According to r²SCAN, Ca1 Ga2 (P6_3/mmc) has a shear modulus of 48.2 GPa, a tensile modulus of 112 GPa, a lateral contraction ratio ν of 0.16, a mass density of 4.73 g/cm³, a bulk modulus of 53.3 GPa and a universal anisotropy index (5G_V/G_R + K_V/K_R − 6) of 0.50.

According to r²SCAN, Ba1 Bi2 Ga2 O7 (C2) (remark: without LO-TO splitting) has a highest-frequency Γ mode without LO–TO splitting of 759 1/cm.

At the r²SCAN+rVV10 level, I4/mcm SrS2(112) on P63/mmc LaSeF(10-12) shows a W_sep of 1.24 J/m², a minimum distance across the interface d_min of 2.68 Å and an interface dipole potential step ΔV of 0.53 eV.

At the r²SCAN level, Ag2 Ga1 S3 (Cc) shows an Ag-4d N(E_F) per eV per Ag atom of 0.52, a Ga-4s N(E_F) per eV per Ga atom of 0.007, a Ga-4p N(E_F) per eV per Ga atom of 0.038 and a S-3p N(E_F) per eV per S atom of 0.84.

At the r²SCAN+rVV10 level, Cs1 Na1 Pd1 Sb2 (Cmcm) shows a V_zz(Cs) of -4.51 ×10²¹ V/m², a η of the EFG at Cs of 0.56, an abs(C_Q) for Cs of 0.374 MHz, a max. NQR freq. (Cs) of 0.078 MHz, a V_zz(Na) of 0.63 ×10²¹ V/m² and a η of the EFG at Na of 0.16.

According to r²SCAN, Fe2 Ga1 La1 (Pmma) has a La 5d electron count per atom (filled states) of 2.3, a band center ε_5d − E_F of occupied La states of -2.18 eV, a La 4f electron count per atom (filled states) of 0.2, a band center ε_4f − E_F of occupied La states of -1.39 eV, a Fe 3d electron count per atom (filled states) of 6.7 and a band center ε_3d − E_F of occupied Fe states of -2.39 eV.

According to r²SCAN+rVV10, Au2 Cu1 In1 O6 (C2/c) has a C11 of 285 GPa, a C12 of 73.2 GPa, a C13 of 77.1 GPa, a C22 of 195 GPa, a C23 of 92.9 GPa and a C33 of 69.8 GPa.

According to r²SCAN, Ca1 In2 O6 Sn1 (R3) (T/K = 300) has a frequency below which phonons contribute 50% of κ_L in 100 nm grains of 81 1/cm and a frequency below which phonons contribute 90% of κ_L in 100 nm grains of 186 1/cm.

According to r²SCAN, La2 Pd5 Pt1 (Pbam) has a free-carrier plasma frequency of 4.26 eV, a v_F,rms of 7.46 ×10⁵ m/s, a ρλ of 21.1 ×10⁻¹⁶ Ω m², a minimum unscreened plasma frequency of 4.04 eV, a highest plasma frequency ω_p in any direction of 4.54 eV and a ρ_0λ along the best axis of 18.4 ×10⁻¹⁶ Ω m².

According to r²SCAN, Ru6 Sc5 Ti1 (Immm) has an electronic DOS at the Fermi energy of 0.66 per eV per atom.

At the r²SCAN level, Ag3 La2 Pd2 (C2/m) shows a theoretical energy band gap of 0.00 eV.

At the r²SCAN level, Y2Ir12Si7 (P-3) shows an imaginary part of the dielectric constant due to interband transitions at 3 eV of 17 and an imaginary part of the dielectric constant due to interband transitions at 5 eV of 9.1.

At the r²SCAN+U shifted to the HSE06 gap level, F4 K1 Mo1 (P-1) shows a photon energy hν at the 1 per micron onset of direct absorption of 4.24 eV, a theoretical optical absorption onset relative to E_g of 0.61 eV, a photon energy hν at the 10 per micron onset of direct absorption of 7.51 eV, an absorption coefficient at 589 nm from direct transitions of 0.00 per μm and a η_max of an ideal 0.5 μm thick solar cell (direct transitions only) of 0.1 %.

At the HSE06 level, Cl5 Pb1 Rb3 (Pnma) shows a theoretical minimum direct band gap of 5.45 eV, a theoretical E_gap with SO coupling of 4.68 eV and a theoretical minimum vertical band gap in the presence of SOC of 4.68 eV.

According to r²SCAN+rVV10, a-Si40N35H25 (density 2.564 g/cm³) (remark: a learned potential made the glass; this method failed its lab check; its conductivities tend to be low) has an Allen–Feldman thermal conductivity κ_AF at T = 100 K of 0.411 W/(m·K), an Allen–Feldman thermal conductivity κ_AF at T = 150 K of 0.621 W/(m·K), an Allen–Feldman thermal conductivity κ_AF at T = 200 K of 0.775 W/(m·K), an Allen–Feldman thermal conductivity κ_AF at T = 250 K of 0.890 W/(m·K), an Allen–Feldman thermal conductivity κ_AF at T = 400 K of 1.10 W/(m·K) and an Allen–Feldman thermal conductivity κ_AF at T = 500 K of 1.17 W/(m·K).

At the rev-vdW-DF2 level, zircon lutetium orthovanadate shows a unit cell dimension a of 7.048 Å and a lattice parameter c of 6.233 Å. As measured, it has a = 7.025, c = 6.235 Å (powder).